Within r2SCAN+U, trigonal IrNiAgF6 (P-31c) (evaluated at temperature T = 300 K) is found to have a median phonon group velocity (heat-carrying modes, κ_max direction) of 1.4 km/s and a median heat-carrier lifetime in the most thermally conductive direction of 5.5 ps. Within r2SCAN+rVV10, a film of orthorhombic SrHfO3(001) on cubic NiAl(110) (remark: an idealized interface; this method failed its lab check) is found to have an ion-clamped inverse interfacial capacitance Ci⁻¹ of 0.7 m²/F and an excess equivalent oxide thickness Δteq at fixed ionic positions of 0.2 Å. monoclinic Mo2CoSb2O10 (C2/c) was studied in r2SCAN+U, where its elastic modulus c46 equals 5.6 GPa. Within DFT (r2SCAN), orthorhombic Th2YP3 (Immm) is found to have a CIELAB lightness of 57, a colour parameter a* of -3, a CIELAB b* of -9 and a chroma in the CIE L*a*b* colour space of 9. Within DFT (LDA), CaMnRhP2 (I-4m2) (+0.5% uniaxial strain along [100]) is found to have a density of states within about 0.2 eV of the Fermi energy of 0.429 states/eV per atom, an E_strain of 0.274 meV per atom and a σ (uniaxial, tension positive) of 1.234 GPa. Tb2TiO5 (Pnma) was studied in DFT (r2SCAN), where its principal component of the electric field gradient at the titanium site equals -4.81 ×10²¹ V/m², its EFG asymmetry parameter η at the Ti site equals 0.01, its Ti NQCC (absolute value) equals 28.7 MHz and its highest Ti NQR frequency equals 6.15 MHz. Heusler Cu2ZrAl (Fm-3m) was studied in anisotropic Eliashberg theory in r2SCAN, where its r2SCAN superconducting critical temperature from the anisotropic Eliashberg equations equals 0.1 K. Within hybrid DFT (HSE06), monoclinic Dy5B2O6F9 (C2/c) (remark: 4f levels left out) is found to have a calculated VBM–CBM gap of 7.98 eV. Hole carriers in tetragonal HgTl2SiSe4 (I-42m) was studied in r2SCAN with spin–orbit coupling (remark: The undoped crystal's own electrons and holes change the coefficient by 10 μV/K or more up to 10¹⁸ per cm³ at 900 K, and the second set's often at heavier doping and lower temperature too. Those values hang on the gap, and on giving electrons and holes the same relaxation time. r2SCAN usually makes a gap too narrow. HSE06 gives these bands a gap of 1.10 eV), where its maximum power factor divided by relaxation time at 300 K equals 5.5 ×10¹⁰ W/(m K² s), its maximum power factor divided by relaxation time at 600 K equals 12 ×10¹⁰ W/(m K² s) and its maximum power factor divided by relaxation time at 900 K equals 20 ×10¹⁰ W/(m K² s). Within DFT (r2SCAN), monoclinic Zn4Cu2Sr9O14 (C2/m) (evaluated at temperature T = 600 K) is found to have a frequency at 50% cumulative lattice thermal conductivity of 52 cm-1 and a frequency at 90% cumulative lattice thermal conductivity of 140 cm-1. Within r2SCAN+rVV10, orthorhombic NaHO (Cmc21) is found to have a volume of 9.7 Å³ per atom. In the lab, NaHO (P21/m) shows a volume of 10.98 Å³/atom (diffraction). Within DFT (r2SCAN), cubic Rh4Pd3SrO12 (Im-3) is found to have a mean Bader atomic volume of strontium of 14.1 Å³, a mean Bader atomic volume of palladium of 13.3 Å³, a mean Bader atomic volume of rhodium of 10.9 Å³ and a mean Bader atomic volume of oxygen of 9.8 Å³. orthorhombic ZnAg (Cmcm) was studied in DFT (r2SCAN), where its mean Bader charge on silver atoms equals -0.19 e and its mean Bader charge on zinc atoms equals 0.19 e. Within DFT (r2SCAN), tetragonal Ag2ScSb (P4/mmm) is found to have an absorptive part ε2 of the interband dielectric function averaged from 800 to 2500 nm of 22. Within DFT (r2SCAN), tetragonal AuLa2LiO2Te2 (P-4m2) (in the LiLa2AuO2Se2 lattice) is found to have a lowest zone-center optical phonon frequency (negative if imaginary) of 45.13 cm-1, a mean electronic dielectric constant ε∞ of 7.977 and a n_avg (long-wavelength limit, mean over directions) of 2.824. monoclinic MoGdO5 (P21/c) was studied in DFT (r2SCAN), where its largest on-site spin moment (sphere-integrated) equals 6.85 μ_B and its E(best non-AM order) − E(best AM order) equals -0.9 meV per magnetic atom. Within PET-OMat-S+D3(BJ) (machine-learned potential), K4CaSnSe2Te2 (Pm) is found to have an E_form of -1.02 eV per atom. trigonal CuPt4Pd7 (P-3m1) was studied in DFT (r2SCAN), where its N(EF) with SOC equals 1.48 per eV per atom. In3SnSe4 (I4/mmm) was studied in r2SCAN+rVV10, where its electron occupation of the 4p subshell per selenium atom equals 4.4 and its occupied Se 4p band center relative to the Fermi level equals -3.79 eV. Within DFT (r2SCAN), a neutral H vacancy (site 2 of 2) in triclinic K3H2GeNO3 (P-1) (supercell size: 40 atoms) is found to have a calculated occupied-unoccupied gap of 1.525 eV. The (110) face of tetragonal ZnHgMg2S4 (I-42m) (outermost layer HgZnS2, subsurface S, from the bulk band edges) was studied in DFT (r2SCAN), where its valence band maximum below the vacuum level equals 6.70 eV. Within DFT (r2SCAN), the (11-20) surface of ScZn2 (P6/mmm) (4.3 Å film) is found to have a surface energy of 1.51 J/m^2. monoclinic AuCs3BrF (P21/m) was studied in r2SCAN+rVV10, where its energy above the hull (EAH) equals 121 meV per atom, its cohesive energy equals 3.07 eV per atom, its calculated density equals 4.31 g/cm3 and its formation energy with SOC equals -1.623 eV per atom. A neutral F vacancy in monoclinic InCuBaF7 (C2/c) (at (0.12, 0.38, 0.01), Wyckoff 8f, μ_F at the F-rich limit) was studied in DFT (r2SCAN), where its unrelaxed defect formation energy equals 4.57 eV. triclinic CuMg2P2O8 (P-1) was studied in DFT (r2SCAN), where its shortest P–O distance equals 1.51 Å, its shortest Cu–O distance equals 1.91 Å and its shortest Mg–O distance equals 1.99 Å. Within PET-MAD-S 1.6 (machine-learned potential), monoclinic PdAg3PtNb (Pm) is found to have a bulk elastic modulus of 131 GPa. An O dopant on a P site in chalcopyrite Ga2AsP was studied in r2SCAN with HSE06 band edges, where its (+/0) level relative to the valence band maximum equals 1.07 eV, its (+/0) level's depth below the conduction band minimum equals 0.98 eV, its (0/-) level relative to the valence band maximum equals 1.43 eV and its (0/-) level's depth below the conduction band minimum equals 0.62 eV. hexagonal TiRb2F6 (P63mc) was studied in hybrid DFT (HSE06), where its high-frequency dielectric constant equals 2.14, its index of refraction equals 1.46, its birefringence equals 0.014, its reflectance in the transparent region below the gap equals 0.035 and its electronic polarizability equals 9.83 Å³ per formula unit. A Br dopant on a Se site in orthorhombic CsAs2Se3 (Pnma) (Wyckoff 4c, x = 0.09, y = 0.25, z = 0.59) was studied in DD-RSH-CAM, where its (+/0) level relative to the valence band maximum equals 1.47 eV, its (+/0) level's depth below the conduction band minimum equals 0.88 eV, its (0/-) level relative to the valence band maximum equals 1.54 eV and its (0/-) level's depth below the conduction band minimum equals 0.81 eV. tetragonal Sr4Se3Te (I4/mmm) (in the Ba4Se3Te lattice) was studied in hybrid DFT (HSE06), where its calculated VBM–CBM gap equals 3.00 eV. Within HSE06, as a correction to r2SCAN+rVV10, the (0001) face of hexagonal MoSe2 (P63/mmc) is found to have a surface HSE06-calculated ionization energy (IE) of 5.15 eV and a surface EA (HSE06) of 4.03 eV. Within hybrid DFT (HSE06), tetragonal PdRh2Fe (P4/mmm) is found to have a calculated VBM–CBM gap of 0.00 eV.